Simulation summary

Within r²SCAN, Hf2TiN3 (hafnium titanium nitride) (space group I4/mmm) (remark: metallic, and in good metals electrons carry most of the heat) is found to have a carrier thermal conductivity LσT at 300 K calculated with PBEsol of 35 W m⁻¹ K⁻¹, a ratio of bulk modulus to shear modulus of 1.65, a longitudinal wave velocity of 6.68 km s⁻¹, a vt of 3.87 km s⁻¹, an average elastic wave velocity vm of 4.29 km s⁻¹, a θD of 574 K and a minimum lattice thermal conductivity of 1.6 W m⁻¹ K⁻¹. Within r2SCAN+rVV10, Ba2NiGe (barium nickel germanide) (space group R3m) (remark: metallic, and in good metals electrons carry most of the heat) is found to have a charge-carrier thermal conductivity LσT at 300 K calculated with r²SCAN of 13 W m⁻¹ K⁻¹, a ratio of bulk modulus to shear modulus of 3.11, a longitudinal wave velocity of 2.31 km s⁻¹, a vt of 1.10 km s⁻¹, an average elastic wave velocity vm of 1.23 km s⁻¹, a θD of 112 K and a minimum lattice thermal conductivity of 0.23 W m⁻¹ K⁻¹. Within r²SCAN, Zr4C3N (space group R-3m) (remark: metallic, and in good metals electrons carry most of the heat) is found to have an electronic thermal conductivity from the Wiedemann–Franz law at 300 K of 52 W m⁻¹ K⁻¹, a ratio of bulk modulus to shear modulus of 1.31, a longitudinal wave velocity of 8.44 km s⁻¹, a vt of 5.19 km s⁻¹, an average elastic wave velocity vm of 5.73 km s⁻¹, a θD of 728 K and a minimum lattice thermal conductivity of 1.9 W m⁻¹ K⁻¹. Within r²SCAN, MnAu (space group P4/mmm) (remark: metallic, and in good metals electrons carry most of the heat) is found to have a carrier thermal conductivity LσT at 300 K calculated with PBEsol of 35 W m⁻¹ K⁻¹, a ratio of bulk modulus to shear modulus of 3.18, a longitudinal wave velocity of 3.69 km s⁻¹, a vt of 1.74 km s⁻¹, an average elastic wave velocity vm of 1.96 km s⁻¹, a θD of 229 K and a minimum lattice thermal conductivity of 0.62 W m⁻¹ K⁻¹. Within r²SCAN, Ir7Cu (space group Fm-3m) (remark: metallic, and in good metals electrons carry most of the heat) is found to have an electronic thermal conductivity from the Wiedemann–Franz law at 300 K of 53 W m⁻¹ K⁻¹, a ratio of bulk modulus to shear modulus of 1.96, a longitudinal wave velocity of 5.27 km s⁻¹, a vt of 2.90 km s⁻¹, an average elastic wave velocity vm of 3.23 km s⁻¹, a θD of 400 K and a minimum lattice thermal conductivity of 1.1 W m⁻¹ K⁻¹. Co2Ga2Ge (cobalt gallium germanide) (space group P-3m1) was studied in r²SCAN (remark: metallic, and in good metals electrons carry most of the heat), where its electronic thermal conductivity from the Wiedemann–Franz law at 300 K equals 56 W m⁻¹ K⁻¹, its ratio of bulk modulus to shear modulus equals 2.01, its longitudinal wave velocity equals 5.75 km s⁻¹, its vt equals 3.15 km s⁻¹, its average elastic wave velocity vm equals 3.51 km s⁻¹, its θD equals 441 K and its minimum lattice thermal conductivity equals 1.2 W m⁻¹ K⁻¹. BaAuGe3 (barium gold germanide) (space group I4mm) was studied in r²SCAN (remark: metallic, and in good metals electrons carry most of the heat), where its electronic thermal conductivity from the Wiedemann–Franz law at 300 K equals 35 W m⁻¹ K⁻¹, its ratio of bulk modulus to shear modulus equals 1.76, its longitudinal wave velocity equals 3.88 km s⁻¹, its vt equals 2.21 km s⁻¹, its average elastic wave velocity vm equals 2.45 km s⁻¹, its θD equals 258 K and its minimum lattice thermal conductivity equals 0.57 W m⁻¹ K⁻¹. Within r²SCAN, Ti3TaN4 (titanium tantalum nitride) (space group Pm-3m) (at a temperature of 300 K) (remark: metallic, and in good metals electrons carry most of the heat; the lattice part leaves out scattering by electrons, so may be too high) is found to have an electronic thermal conductivity from the Wiedemann–Franz law at 300 K of 31 W m⁻¹ K⁻¹, a lattice component of thermal conductivity (κl) of 26 W m⁻¹ K⁻¹, an isotope-pure lattice thermal conductivity (LTC) of 30 W m⁻¹ K⁻¹, a κph with boundary scattering for 100 nm grains of 14 W m⁻¹ K⁻¹, a lattice component of thermal diffusivity of 8.1 mm²/s, an isochoric volumetric heat capacity of 3.20 MJ/(m³ K) and a heat-capacity-weighted mean anharmonic linewidth relative to frequency (%) of 0.76. Within r²SCAN, intermetallic PdAl2 (space group Fm-3m) (remark: metallic, and in good metals electrons carry most of the heat) is found to have an electronic thermal conductivity from the Wiedemann–Franz law at 300 K of 120 W m⁻¹ K⁻¹, a ratio of bulk modulus to shear modulus of 3.20, a longitudinal wave velocity of 5.75 km s⁻¹, a vt of 2.70 km s⁻¹, an average elastic wave velocity vm of 3.04 km s⁻¹, a θD of 351 K and a minimum lattice thermal conductivity of 0.93 W m⁻¹ K⁻¹. full-Heusler Co2FeAl (at a temperature of 300 K) was studied in r²SCAN (remark: metallic, and in good metals electrons carry most of the heat; the lattice part leaves out scattering by electrons, so may be too high), where its carrier thermal conductivity LσT at 300 K calculated with PBEsol equals 140 W m⁻¹ K⁻¹, its lattice component of thermal conductivity (κl) equals 52 W m⁻¹ K⁻¹, its isotope-pure lattice thermal conductivity (LTC) equals 53 W m⁻¹ K⁻¹, its κph with boundary scattering for 100 nm grains equals 32 W m⁻¹ K⁻¹, its lattice component of thermal diffusivity equals 16 mm²/s, its isochoric volumetric heat capacity equals 3.21 MJ/(m³ K) and its heat-capacity-weighted mean anharmonic linewidth relative to frequency (%) equals 0.31. Within r²SCAN, Hf2Se3 (hafnium selenide) (space group Cc) (remark: metallic, and in good metals electrons carry most of the heat) is found to have a carrier thermal conductivity LσT at 300 K calculated with PBEsol of 7.2 W m⁻¹ K⁻¹, a ratio of bulk modulus to shear modulus of 1.60, a longitudinal wave velocity of 3.96 km s⁻¹, a vt of 2.31 km s⁻¹, an average elastic wave velocity vm of 2.56 km s⁻¹, a θD of 270 K and a minimum lattice thermal conductivity of 0.60 W m⁻¹ K⁻¹. In experiments on NbC0.5 (alloy, rhombic), the Debye temperature is 662 K (calorimetric). beta-Nb2C was studied in r²SCAN (remark: metallic, and in good metals electrons carry most of the heat), where its electronic thermal conductivity from the Wiedemann–Franz law at 300 K equals 20 W m⁻¹ K⁻¹, its ratio of bulk modulus to shear modulus equals 1.99, its longitudinal wave velocity equals 7.33 km s⁻¹, its vt equals 4.02 km s⁻¹, its average elastic wave velocity vm equals 4.48 km s⁻¹, its θD equals 553 K and its minimum lattice thermal conductivity equals 1.5 W m⁻¹ K⁻¹. Within r²SCAN, TiTa2VC4 (titanium tantalum vanadium carbide) (space group P2/m) (remark: metallic, and in good metals electrons carry most of the heat) is found to have a carrier thermal conductivity LσT at 300 K calculated with PBEsol of 27 W m⁻¹ K⁻¹, a ratio of bulk modulus to shear modulus of 1.28, a longitudinal wave velocity of 7.57 km s⁻¹, a vt of 4.68 km s⁻¹, an average elastic wave velocity vm of 5.16 km s⁻¹, a θD of 704 K and a minimum lattice thermal conductivity of 2.0 W m⁻¹ K⁻¹. Ta5Ge3 (tantalum germanide) (space group I4/mcm) (at a temperature of 300 K) was studied in r²SCAN (remark: metallic, and in good metals electrons carry most of the heat; the lattice part leaves out scattering by electrons, so may be too high), where its electronic thermal conductivity from the Wiedemann–Franz law at 300 K equals 22 W m⁻¹ K⁻¹, its κ_lat (a axis) equals 9.8 W m⁻¹ K⁻¹, its lattice thermal conductivity along the b axis equals 9.8 W m⁻¹ K⁻¹ and its lattice thermal conductivity along the c axis equals 7.9 W m⁻¹ K⁻¹. W2CoNiP4 (tungsten cobalt nickel phosphide) (space group P-3m1) was studied in r²SCAN (remark: metallic, and in good metals electrons carry most of the heat), where its electronic thermal conductivity from the Wiedemann–Franz law at 300 K equals 22 W m⁻¹ K⁻¹, its ratio of bulk modulus to shear modulus equals 1.63, its longitudinal wave velocity equals 6.43 km s⁻¹, its vt equals 3.74 km s⁻¹, its average elastic wave velocity vm equals 4.15 km s⁻¹, its θD equals 522 K and its minimum lattice thermal conductivity equals 1.4 W m⁻¹ K⁻¹. When TaSi2 (P6222) is measured, the Debye temperature is 552 K (from elastic constants, resonant ultrasound). C40 TaSi2 (space group P6222) was studied in r²SCAN (remark: metallic, and in good metals electrons carry most of the heat), where its electronic thermal conductivity from the Wiedemann–Franz law at 300 K equals 25 W m⁻¹ K⁻¹, its ratio of bulk modulus to shear modulus equals 1.25, its longitudinal wave velocity equals 6.67 km s⁻¹, its vt equals 4.14 km s⁻¹, its average elastic wave velocity vm equals 4.57 km s⁻¹, its θD equals 559 K and its minimum lattice thermal conductivity equals 1.4 W m⁻¹ K⁻¹. Within r2SCAN+rVV10, moncheite (PtTe2) (at a temperature of 300 K) (remark: metallic, and in good metals electrons carry most of the heat; the lattice part leaves out scattering by electrons, so may be too high) is found to have a charge-carrier thermal conductivity LσT at 300 K calculated with r²SCAN of 22 W m⁻¹ K⁻¹, a lattice component of thermal conductivity (κl) of 13 W m⁻¹ K⁻¹, an isotope-pure lattice thermal conductivity (LTC) of 14 W m⁻¹ K⁻¹, a κph with boundary scattering for 100 nm grains of 8.4 W m⁻¹ K⁻¹, a lattice component of thermal diffusivity of 8.2 mm²/s, an isochoric volumetric heat capacity of 1.61 MJ/(m³ K) and a heat-capacity-weighted mean anharmonic linewidth relative to frequency (%) of 0.46. Ti4InGeN2 (space group P-6m2) was studied in r²SCAN (remark: metallic, and in good metals electrons carry most of the heat), where its electronic thermal conductivity from the Wiedemann–Franz law at 300 K equals 22 W m⁻¹ K⁻¹, its ratio of bulk modulus to shear modulus equals 1.78, its longitudinal wave velocity equals 6.78 km s⁻¹, its vt equals 3.84 km s⁻¹, its average elastic wave velocity vm equals 4.27 km s⁻¹, its θD equals 534 K and its minimum lattice thermal conductivity equals 1.4 W m⁻¹ K⁻¹. Within r²SCAN, Ni2B (nickel boride) (space group I4/mcm) (remark: metallic, and in good metals electrons carry most of the heat) is found to have an electronic thermal conductivity from the Wiedemann–Franz law at 300 K of 90 W m⁻¹ K⁻¹, a ratio of bulk modulus to shear modulus of 2.44, a longitudinal wave velocity of 7.18 km s⁻¹, a vt of 3.70 km s⁻¹, an average elastic wave velocity vm of 4.14 km s⁻¹, a θD of 603 K and a minimum lattice thermal conductivity of 1.9 W m⁻¹ K⁻¹. Fe2Si (iron silicide) (space group P-3m1) was studied in r²SCAN (remark: metallic, and in good metals electrons carry most of the heat), where its carrier thermal conductivity LσT at 300 K calculated with PBEsol equals 29 W m⁻¹ K⁻¹, its ratio of bulk modulus to shear modulus equals 1.62, its longitudinal wave velocity equals 7.74 km s⁻¹, its vt equals 4.50 km s⁻¹, its average elastic wave velocity vm equals 5.00 km s⁻¹, its θD equals 678 K and its minimum lattice thermal conductivity equals 1.9 W m⁻¹ K⁻¹. Within r²SCAN, intermetallic SrPt2 (space group Fd-3m) (remark: metallic, and in good metals electrons carry most of the heat) is found to have an electronic thermal conductivity from the Wiedemann–Franz law at 300 K of 29 W m⁻¹ K⁻¹, a ratio of bulk modulus to shear modulus of 2.41, a longitudinal wave velocity of 3.91 km s⁻¹, a vt of 2.02 km s⁻¹, an average elastic wave velocity vm of 2.26 km s⁻¹, a θD of 248 K and a minimum lattice thermal conductivity of 0.60 W m⁻¹ K⁻¹. SrNiGe2 (strontium nickel germanide) (space group Cmcm) was studied in r²SCAN (remark: metallic, and in good metals electrons carry most of the heat), where its electronic thermal conductivity from the Wiedemann–Franz law at 300 K equals 27 W m⁻¹ K⁻¹, its ratio of bulk modulus to shear modulus equals 1.78, its longitudinal wave velocity equals 4.70 km s⁻¹, its vt equals 2.67 km s⁻¹, its average elastic wave velocity vm equals 2.96 km s⁻¹, its θD equals 327 K and its minimum lattice thermal conductivity equals 0.76 W m⁻¹ K⁻¹. Within r²SCAN, L12 Cu3Ag (space group Pm-3m) (remark: metallic, and in good metals electrons carry most of the heat) is found to have an electronic thermal conductivity from the Wiedemann–Franz law at 300 K of 290 W m⁻¹ K⁻¹, a ratio of bulk modulus to shear modulus of 3.25, a longitudinal wave velocity of 4.58 km s⁻¹, a vt of 2.14 km s⁻¹, an average elastic wave velocity vm of 2.41 km s⁻¹, a θD of 305 K and a minimum lattice thermal conductivity of 0.89 W m⁻¹ K⁻¹. intermetallic MgZr2 (space group I4/mmm) was studied in r²SCAN (remark: metallic, and in good metals electrons carry most of the heat), where its electronic thermal conductivity from the Wiedemann–Franz law at 300 K equals 21 W m⁻¹ K⁻¹, its ratio of bulk modulus to shear modulus equals 2.03, its longitudinal wave velocity equals 4.57 km s⁻¹, its vt equals 2.49 km s⁻¹, its average elastic wave velocity vm equals 2.78 km s⁻¹, its θD equals 290 K and its minimum lattice thermal conductivity equals 0.65 W m⁻¹ K⁻¹.